Calculated properties

Crystal & Space group & Case & Theory & Remark & Volume [Å^3/atom] & lab value \\
\hline
Ba$_2$PtAuAs$_2$ & P$\bar{6}$m2, No. 187 & - & r2SCAN+rVV10 & - & 26.3 & - \\
trisilver arsenate (Ag$_3$AsO$_4$) & R3c, No. 161 & -1% axial strain in the [11$\bar{2}$0] direction & r2SCAN & - & 14.5 & unstrained Ag3AsO4 (P-43n): volume = 14.31 Å³/atom (diffraction) \\
CuZnGe$_2$O$_6$ & C2/c, No. 15 & - & r2SCAN+U & - & 11.3 & - \\
gallium antimonate (GaSbO$_4$) & P2/c, No. 13 & - & LAK & - & 10.8 & - \\
CuAuMg6Zn4 & Imm2, #44 & - & LDA & - & 15.9 & - \\
strontium dioxide (SrO$_2$) & C2/c, No. 15 & - & PET-OMat-S (machine-learned potential) & - & 15.6 & SrO2 (I4/mmm): volume = 13.76 Å³/atom (diffraction) \\
PdTe$_5$ & P2/m, No. 10 & - & r2SCAN+rVV10 & - & 28.6 & - \\
TiBrI$_2$ & Ama2, No. 40 & +3% axial strain in the [010] direction & rVV10 & doubtful & 33.7 & - \\
Sc4InN5 & I4/m & - & PET-OMAD-S (machine-learned potential) & - & 11.4 & - \\
Ti$_4$RhCu & Cmmm, No. 65 & - & r2SCAN & - & 15.2 & - \\
HgC$_4$N$_2$H$_4$Br$_2$ & C2/m, No. 12 & - & r2SCAN+rVV10 & - & 14.1 & volume = 14.24 Å³/atom (100 K, diffraction) \\
VIr$_2$Zn & P4/mmm, No. 123 & P = 8 GPa & PBEsol & - & 13.1 & - \\
tungsten monocarbide (WC) & P2$_1$/m, No. 11 & - & HSE06 & - & 11.2 & WC (P-6m2): volume = 10.32 Å³/atom (diffraction) \\
Sr3Nb2As4 & Pmn21 & - & r2SCAN & - & 26.7 & - \\
spinel titanium disulphide & - & - & PBEsol & - & 18.5 & TiS2 (C2/m): volume = 39.12 Å³/atom (diffraction) \\
ordered CaMgSi$_{0.5}$Ge$_{0.5}$ & Pmn2$_1$, No. 31 & - & PBEsol & - & 22.5 & - \\
TiAuAl & P$\bar{6}$m2, No. 187 & - & EAM (force field) & doubtful: it relaxed to a cell whose proportions differ from the given one's by over 8% & 18.0 & - \\
Mn$_{11}$Pd$_{21}$ & P4/mmm, No. 123 & - & r2SCAN & - & 14.8 & - \\
Ce2NiGe3 & P6/mmm & - & r2SCAN & - & 21.3 & - \\
Nb4Rh4Bi3Sb & P-43m & - & r2SCAN & - & 20.7 & - \\
Cd2ZnS3 & Imm2 & - & Stillinger-Weber (force field) & - & 23.0 & - \\
Cs$_3$Fe$_2$NiF$_9$ & C2, No. 5 & - & PBE+U & - & 17.8 & - \\
NiTi$_2$Te$_5$ & P$\bar{3}$m1, No. 164 & - & r2SCAN+rVV10 & - & 24.7 & - \\
Ba$_2$AlTe$_4$ & P2$_1$/m, No. 11 & - & r2SCAN+rVV10 & - & 36.4 & - \\
AuInTe$_4$ & C2/m, No. 12 & (001)-plane biaxial strain: +1.5% & r2SCAN & - & 31.0 & - \\
BaPdIn$_2$Sn & I4mm, No. 107 & - & r2SCAN & - & 27.1 & - \\
RbHgF$_4$ & C2/c, No. 15 & - & r2SCAN & - & 18.1 & - \\
Zn$_3$SeTe$_2$ & C222, No. 21 & (001)-plane biaxial strain: -1.5% & PBEsol & - & 22.9 & - \\
Ca3V2O8 & C2/m & -1.5% uniaxial strain along [010] & PET-OMat-S (machine-learned potential) & - & 13.6 & - \\
Nb$_{15}$Co & Cmmm, No. 65 & +1.6% axial strain in the [010] direction & GFN1-xTB (tight binding) & - & 18.6 & - \\
CrSn$_2$TaO$_8$ & Immm, No. 71 & - & r2SCAN+rVV10 & - & 11.4 & - \\
Ca$_3$Mg$_5$Ag & P$\bar{6}$2m, No. 189 & - & r2SCAN & - & 27.9 & - \\